Simulation summary

| compound | symmetry | functional | cell volume per atom [Å^3/atom] | observed |
|---|---|---|---|---|
| Al8Fe4Ca | I4/mmm | DFT-r2SCAN | 14.8 | - |
| Mg5ScS6 | C2/m | DFT-r2SCAN | 17.9 | - |
| AgCu2GaO4 | I-42m | HISS | 11.6 | - |
| nadorite (PbSbO2Cl) | - | DFT-r2SCAN | 19.0 | volume 18.69 Å³/atom (diffraction) |